In experiments on Zn3N2 (cubic anti-bixbyite, Ia-3), the optical gap is 1.35 eV (film, optical transmittance and reflectance). In experiments on Zn3N2 (cubic, Ia-3), the density is 6.22 g/cm³ (298 K). With hybrid DFT (HSE06), we obtain for Zn₃N₂ (P6₃/mmc, #194) a calculated minimum vertical gap between the valence and conduction bands of 0.51 eV and a calculated density of 6.34 g/cm3.
With hybrid DFT (HSE06), we obtain for LiPaCS (R3̄m, #166) a calculated minimum vertical gap between the valence and conduction bands of 1.38 eV, a calculated Eg (with SOC) of 1.09 eV and a calculated direct gap Eg,dir with spin-orbit coupling included of 1.36 eV.
Calculations on C₁₄H₂₃NO₂ (P1̄, #2) with hybrid DFT (HSE06) yield a calculated minimum vertical gap between the valence and conduction bands of 6.17 eV and a calculated Eg (with SOC) of 6.00 eV.
Calculations on Ca₂MgReN₄ (Pmn2₁, #31) with hybrid DFT (HSE06) yield a calculated minimum vertical gap between the valence and conduction bands of 0.98 eV.